Calculated properties

compound & symmetry & system & observed & functional & result \\
\hline
monoclinic CuNbO$_3$ & #12 & - & smallest direct gap = 2.09 eV (powder, diffuse reflectance), band gap = 2.0 eV (approximate value) & vdW-DF-cx & calculated least direct gap 1.20 eV; calculated band gap with spin-orbit coupling 1.15 eV \\
Ir3Pt & P4/mmm & - & - & r2SCAN & interband ε2 (3 eV) 16; interband ε2 (5 eV) 5.9 \\
monoclinic C$_7$H$_4$Cl$_2$O & #4 & (001) in-plane biaxial strain of +3% & unstrained C7H4Cl2O (P21): volume = 12.56 Å³/atom (120 K, diffraction) & r2SCAN+D3(BJ) & volume 13 Å³ per atom \\
A15 Fe & Pm-3n & - & Fe (Im-3m): bulk modulus = 160 GPa (approximate) & EAM (force field) & bulk modulus 135 GPa \\
BaZnO2 & Pna21 & - & - & r2SCAN & refractive indices for light polarised (along a) 2.026; refractive indices for light polarised (along b) 1.947; refractive indices for light polarised (along c) 1.950 \\
monoclinic B$_2$TeO$_6$ & #14 & - & - & r2SCAN & field gradient Vzz (Te) 7.12 ×10²¹ V/m²; field gradient's asymmetry (Te) 0.90 \\
monoclinic RbSc(CO$_3$)$_2$ & #15 & - & - & r2SCAN shifted to the HSE06 gap & refractive index at long wavelengths 1.65; electronic permittivity 2.72; refractive index at 589 nm 1.67; birefringence at long wavelengths 0.135; birefringence at 589 nm 0.142; Abbe number 50 \\
rhombohedral In$_4$Ga$_3$P$_3$As$_4$ & #160 & - & - & r2SCAN & formation energy -0.4 eV per atom \\